Computed values

## ordered ZnZr0.5Ti0.5 [No. 99]
OFR2 results
volume: 16.7 Å³/atom

## Ca2CuSn [P4/mmm]
r2SCAN results
volume: 24.9 Å³/atom

## Sc3In3Sn2GeAl3 [No. 2]
PBEsol results
volume: 20.2 Å³/atom

## Ca8NiAg2 [No. 12]
r2SCAN results
volume: 33.6 Å³/atom

## Lu5Rh3 [No. 193]
r2SCAN results
volume: 21.5 Å³/atom

## MgY2ScN [No. 123]
PBEsol results
volume: 20.9 Å³/atom

## ScSi [Fm-3m]
r2SCAN results
volume: 20.4 Å³/atom

## ScPt2In [No. 63]
r2SCAN results
volume: 18.6 Å³/atom

## FrZnAs [P-6m2]
vdW-DF-cx results
volume: 30.9 Å³/atom

## Y2Ni2Si [No. 71]
MACE-MPA-0 (machine-learned potential) results
volume: 18.0 Å³/atom

## Ti4InPbN2 [P-6m2]
r2SCAN results
volume: 14.9 Å³/atom

## plattnerite (PbO2)
TM results
volume: 14.4 Å³/atom
experiment: volume = 13.88 Å³/atom (diffraction)

## Mn2NbS6 [No. 12]
r2SCAN+rVV10 results
volume: 18.9 Å³/atom

## LaAg2Si2 [No. 139]
r2SCAN results
volume: 19.8 Å³/atom
experiment: volume = 19.63 Å³/atom (diffraction)

## BaNbSb2 [R-3m]
PET-OMAD-S (machine-learned potential) results
volume: 28.8 Å³/atom

## La2RhGa3 [Cm]
r2SCAN results
volume: 22.5 Å³/atom

## GeSe1−xTex (x = 0.375) [No. 62], chemically disordered alloy
r2SCAN+rVV10 results
volume: 25.6 Å³/atom

## ordered Mg0.4Zn0.6S0.4Se0.6 [No. 44]
PET-OMat-S (machine-learned potential) results
volume: 23.4 Å³/atom

## NbVW6 [No. 65]
r2SCAN results
volume: 15.8 Å³/atom

## HfPt2Se4Te2 [No. 1]
rev-vdW-DF2 results
volume: 24.2 Å³/atom

## Sr2Ir2Al [No. 15]
r2SCAN results
volume: 23.1 Å³/atom

## HfSn3S8 [No. 166]
r2SCAN results
volume: 23.6 Å³/atom

## SrRh2 [No. 194]
PBEsol results
volume: 18.4 Å³/atom

## Zr5Si [No. 65]
HSE06 results
volume: 20.9 Å³/atom

## 2H-CuGaO2 [No. 194]
PET-MAD-S 1.6 (machine-learned potential) results
volume: 10.9 Å³/atom
experiment: CuGaO2 (R-3m): volume = 11.32 Å³/atom (diffraction)

## CaBiS2Cl [No. 12]
r2SCAN results
volume: 26.8 Å³/atom

## ordered CaMgAu2Al0.5Ga0.5 [No. 21]
HSEsol results
volume: 20.9 Å³/atom

## RaTeO3 [P21/m]
r2SCAN results
volume: 20.0 Å³/atom

## Sc2Zr3N6 [No. 12]
r2SCAN results
volume: 12.8 Å³/atom

## MnCd6 [Cmcm]
PET-OMat-S (machine-learned potential) results
volume: 21.1 Å³/atom

## LaYO3 [No. 74]
r2SCAN results
volume: 15.5 Å³/atom

## BaPrSn2S6 [No. 26]
r2SCAN results
volume: 24.6 Å³/atom
experiment: volume = 24.01 Å³/atom (293 K, diffraction)